Hf-Ag-In compound Hf4AgIn [#65]
functional: DFT (r2SCAN)
plasma frequency: 3.31 eV
Fermi velocity v_F (rms): 3.68 ×10⁵ m/s
resistivity–mean free path product (ρλ): 17.9 ×10⁻¹⁶ Ω m²
smallest principal plasma frequency: 2.78 eV
plasma frequency along the direction where it is highest: 3.59 eV
product of resistivity and electron mean free path along the most favourable axis: 15.6 ×10⁻¹⁶ Ω m²

SnSb2Te4 [#166]
functional: r2SCAN+rVV10
Sn-projected ⟨ω_ph⟩: 77 cm⁻¹
Sb-projected ⟨ω_ph⟩: 85 cm⁻¹
Te-projected ⟨ω_ph⟩: 87 cm⁻¹

wadsleyite (Mg2SiO4) [#74], (001)-oriented surface, half a layer of Mg4O4 termination above 2 O, from the bulk band edges
functional: hybrid DFT (HSE06)
CBM depth below vacuum: 1.53 eV

Y-Cu-Ag-Ga compound Y2Cu3AgGa4 [#115]
functional: DFT (r2SCAN)
optical absorption per unit volume of a small spherical particle in water between 400 and 700 nm: 25 μm²/μm³
optical absorption per unit volume of a small spherical particle in water between 700 and 1350 nm: 4.6 μm²/μm³

Mg-Au-In compound Mg6AuIn [#187]
functional: DFT (r2SCAN)
reflectance dip wavelength: 580 nm
minimum reflectance of the dip: 76 %

gallium selenide GaSe2 [#1]
functional: r2SCAN+rVV10
modulus of rigidity: 19.5 GPa
tensile modulus: 47.2 GPa
Poisson coefficient: 0.21
mass density: 5.08 g/cm3
inverse volume compressibility: 22.9 GPa
universal anisotropy index A^U: 3.2

NaIn2CrCl6 [P21/c]
functional: hybrid DFT (HSE06)
calculated band-gap energy: 2.54 eV

potassium lutetium fluoride K3LuF6 [#12]
functional: DFT (r2SCAN)
energy above the hull (EAH): 23 meV atom⁻¹
atomization energy per atom: 4.77 eV/atom
mass density: 3.66 g/cm3

U-Bi compound UBi [#166]
functional: DFT (PBEsol)
a-axis resistivity at 300 K: 34 uOhm cm
ρ (I ∥ c) at 300 K: 36 uOhm cm

C15 Laves phase CeMg2 [Fd-3m]
functional: DFT (r2SCAN)
N_5d(E_F) of Ce in states/(eV·Ce atom): 1.46
N_4f(E_F) of Ce in states/(eV·Ce atom): 0.56

strontium tin selenide SrSnSe2 [#123]
functional: r2SCAN+rVV10
energy above the hull (EAH): 29 meV atom⁻¹
atomization energy per atom: 4.11 eV/atom
mass density: 5.27 g/cm3
DFT+SOC formation energy: -1.398 eV/atom

ScSbTe3 [#62], substitutional N impurity at the Te site, site 4c at 0.49 0.25 0.62
functional: hybrid DFT (HSE06)
(0/-) thermodynamic transition level above the valence band edge: 0.01 eV
(0/-) thermodynamic transition level below the conduction band edge: 1.14 eV

Ta-Rh-Ir compound TaRhIr2 [#123]
functional: TM
mean density of states in a window of roughly ±0.2 eV centred on E_F: 0.372 states/eV per atom
Fermi velocity averaged over the Fermi surface: 6.132 10⁵ m/s

CaGeTe2 [#166]
functional: DFT (r2SCAN)
incompressibility: 45 GPa

cubic BaZrO3 [#221]
functional: revPBE
E_f: -3.12 eV/atom
experiment: formation enthalpy -1780 kJ/mol (cubic perovskite, powder, 298.15 K, emf third-law analysis combined with binary oxide data)

Li2Pt(OH)6 [#147]
functional: r2SCAN+rVV10
one-dimensional r.m.s. amplitude of vibration of lithium atoms at 298 K: 0.123 Å
one-dimensional r.m.s. amplitude of vibration of platinum atoms at 298 K: 0.074 Å
one-dimensional r.m.s. amplitude of vibration of oxygen atoms at 298 K: 0.101 Å
one-dimensional r.m.s. amplitude of vibration of hydrogen atoms at 298 K: 0.153 Å

Pd-Cu-In compound Pd6CuIn5 [#71]
functional: DFT (r2SCAN)
optical absorption per unit volume of a small spherical particle in water between 400 and 700 nm: 32 μm²/μm³
optical absorption per unit volume of a small spherical particle in water between 700 and 1350 nm: 2.6 μm²/μm³

yttrium magnesium telluride Y2MgTe4 [#12], electrons as charge carriers
functional: HSE06 + spin-orbit coupling
absolute Seebeck coefficient S(T = 600 K) at doping level N = 1e+18 cm⁻³: -657 μV/K
absolute Seebeck coefficient S(T = 600 K) at doping level N = 1e+19 cm⁻³: -460 μV/K
absolute Seebeck coefficient S(T = 600 K) at doping level N = 1e+20 cm⁻³: -268 μV/K
absolute Seebeck coefficient S(T = 600 K) at doping level N = 1e+21 cm⁻³: -100 μV/K

barium titanium oxide Ba3Ti3O8 [#2]
functional: r2SCAN+U shifted to the HSE06 gap
index of refraction at 50° to the a-axis for a wavelength of 589 nm: 1.92
real part of the refractive index at 589 nm with the electric field 35° off the b axis: 2.15
refractive index at 589 nm at 33° to the c axis: 3.05

technetium chloride TcCl4 [#61]
functional: r2SCAN+rVV10
B/G ratio: 1.46
longitudinal elastic wave velocity (v_l): 3.06 km s⁻¹
shear wave velocity: 1.83 km s⁻¹
Debye-averaged speed of sound: 2.03 km s⁻¹
Debye temperature: 208 K
minimum phonon thermal conductivity: 0.45 W/m·K

magnesium cadmium zinc selenide MgCd2ZnSe4 [#82], valence-band holes
functional: HSE06 + spin-orbit coupling
absolute Seebeck coefficient S(T = 600 K) at doping level N = 1e+18 cm⁻³: 626 μV/K
absolute Seebeck coefficient S(T = 600 K) at doping level N = 1e+19 cm⁻³: 429 μV/K
absolute Seebeck coefficient S(T = 600 K) at doping level N = 1e+20 cm⁻³: 239 μV/K
absolute Seebeck coefficient S(T = 600 K) at doping level N = 1e+21 cm⁻³: 97 μV/K

lanthanum ruthenium antimonide LaRu2Sb2 [#139]
functional: DFT (r2SCAN)
average Bader charge of La: 1.56 e
average Bader charge of Ru: -0.61 e
average Bader charge of Sb: -0.17 e

tungsten nickel phosphide WNi3P5 [#44]
functional: r2SCAN+rVV10
average volume per atom: 13.7 Å^3/atom

RbBiTe2 [R-3m]
functional: r2SCAN+rVV10 shifted to the HSE06 gap
calculated onset energy in excess of the band gap E_g: 0.26 eV
photon energy at which the direct absorption coefficient reaches 10 μm⁻¹: 2.12 eV
α_dir(589 nm): 9.1 per μm
ideal solar cell efficiency for a 0.5 μm thick absorber with direct absorption only: 21.0 %